Simulation summary

crystal; space group; theory; result; experiment
AgPdAsO6; P-31c; DFT (r2SCAN); "largest spin moment within a sphere 0.58 μB; mean spin splitting in the top 1 eV of filled states 0.019 eV; mean spin splitting in the bottom 1 eV of empty states 0.010 eV; best other order less best altermagnet 35 meV per magnetic atom"; -
Mn3N2; R-3c; DFT (r2SCAN); largest spin moment within a sphere 3.35 μB; Mn3N2 (I4/mmm): ordered moment = 3.4 μB (for Mn, 11 K, neutron powder diffraction)
rhombohedral BaSrCoWO6; R3m; r2SCAN+U; largest spin moment within a sphere 2.63 μB; -
orthorhombic V3Pd5; Cmmm; DFT (r2SCAN); largest spin moment within a sphere 2.03 μB; -
2H-chromium diselenide; -; r2SCAN+rVV10; largest spin moment within a sphere 2.17 μB; -
monoclinic MgFeAs2O7; P21/c; r2SCAN+U; "largest spin moment within a sphere 3.37 μB; best other order less best altermagnet -0.8 meV per magnetic atom"; -
cubic NiPdF6; Fm-3m; r2SCAN+U; largest spin moment within a sphere 1.69 μB; -
monoclinic Mn2O(PO4); C2/c; r2SCAN+U; "largest spin moment within a sphere 4.22 μB; best other order less best altermagnet -0.2 meV per magnetic atom"; -